First-principles data

Compound & Space group & Case & experiment & Theory & Remark & Result \\
\hline
orthorhombic nickel silicide (Ni$_{5}$Si) & Cmmm & (131) surface plane & - & r²SCAN & - & E$_{surf}$ 2.05 J/m² \\
H3BOF4 & P-1 & at 4.5 GPa & - & HSE06+D3(BJ) & - & theoretical smallest valence-to-conduction band gap at the same k-point 10.85 eV \\
monoclinic Cu$_{2}$GeS$_{3}$ & Cc & - & - & r2SCAN + SOC & The undoped crystal's own electrons and holes change the coefficient by 10 μV/K or more up to 10¹⁹ per cm³ at 600 K and up to 10¹⁹ at 900 K, and the second set's often at heavier doping and lower temperature too. Those values, of which some even have their sign reversed, hang on the gap, and on giving electrons and holes the same relaxation time. r2SCAN usually makes a gap too narrow. HSE06 gives these bands a gap of 1.20 eV & undoped electrical conductivity over relaxation time along the best-conducting direction at 300 K 0.00068 ×10¹⁸ per Ω m s; undoped electrical conductivity over relaxation time along the best-conducting direction at 600 K 0.11 ×10¹⁸ per Ω m s; undoped electrical conductivity over relaxation time along the best-conducting direction at 900 K 0.81 ×10¹⁸ per Ω m s; undoped electrical conductivity over relaxation time along the second principal axis at 300 K 0.00037 ×10¹⁸ per Ω m s; undoped electrical conductivity over relaxation time along the second principal axis at 600 K 0.064 ×10¹⁸ per Ω m s; undoped electrical conductivity over relaxation time along the second principal axis at 900 K 0.44 ×10¹⁸ per Ω m s \\
hexagonal La2O3 & P-3m1 & Sr on La's site next to Y on La's site & - & HSE & the host may rearrange around Sr_La–Y_La(+1) & binding energy of the complex (> 0 is attractive) for (Sr$_{La}$-Y$_{La}$)$^{1+}$ formed from Sr$_{La}^{0}$ + Y$_{La}^{1+}$ 0.22 eV \\
Li2InAlS2Se2 & C2 & - & - & PET-OMat-S (machine-learned potential) & - & lowest zone-center optical phonon frequency (negative if imaginary) 78.31 1/cm \\
orthorhombic IrAl$_{2}$ intermetallic & Cmcm & - & - & r²SCAN & - & R at λ = 450 nm 37 %; R at λ = 550 nm 40 %; R at λ = 633 nm 42 %; R at λ = 650 nm 43 % \\
orthorhombic ZnGaAl$_{14}$ intermetallic & Amm2 & - & - & r²SCAN & - & imaginary part of the dielectric constant due to interband transitions at 3 eV 5.9; imaginary part of the dielectric constant due to interband transitions at 5 eV 1.2 \\
hexagonal Y$_{10}$FeCd$_{3}$ intermetallic & P6$_{3}$/mmc & - & - & r²SCAN & - & theoretical energy gap 0.00 eV \\
C18H16FNO & P21 & - & - & r2SCAN+rVV10 & - & E$_{hull}$ 263 meV/atom; cohesive energy 5.06 eV/atom; theoretical density 1.40 g/cm3 \\
monoclinic La$_{3}$MgIn intermetallic & C2/m & - & - & r²SCAN & - & In 5p PDOS per atom integrated over occupied states 2.2; DOS-weighted average of E − E$_{F}$ over occupied In 5p states -1.70 eV \\
rhombohedral Sc$_{4}$Ni$_{2}$ZnGa intermetallic & R$\bar{3}$m & - & - & r²SCAN & - & K$_{0}$ 100 GPa \\
tetragonal strontium manganese germanide (SrMnGe) & P4/nmm & - & volume 24.24 Å³/atom (diffraction) & r²SCAN & - & volume per atom 24.1 Å^3/atom \\
cubic rubidium magnesium cadmium fluoride (Rb$_{2}$MgCdF$_{6}$) & Fm$\bar{3}$m & - & - & GGA-PBEsol & - & theoretical smallest valence-to-conduction band gap at the same k-point 5.082 eV \\
tetragonal RhCo$_{2}$Ni$_{3}$Al$_{6}$ intermetallic & P4mm & aluminum-site germanium (site 4 of 6), 1 in 24 & - & GGA-PBEsol & doubtful & net spin magnetization integrated over the cell 0.958 μ_B \\
Sr3I5Br & P2/m & - & - & r2SCAN+rVV10 & - & average Bader volume of Sr 20.6 Å^3; average Bader volume of I 58.2 Å^3; average Bader volume of Br 44.2 Å^3 \\
monoclinic niobium phosphide (Nb$_{7}$P$_{4}$) & C2/m & (010) surface plane, terminated by Nb$_{7}$P$_{4}$ over Nb$_{7}$P$_{4}$ & - & r²SCAN & - & displacement of surface phosphorus atoms away from the middle of the slab 0.08 Å \\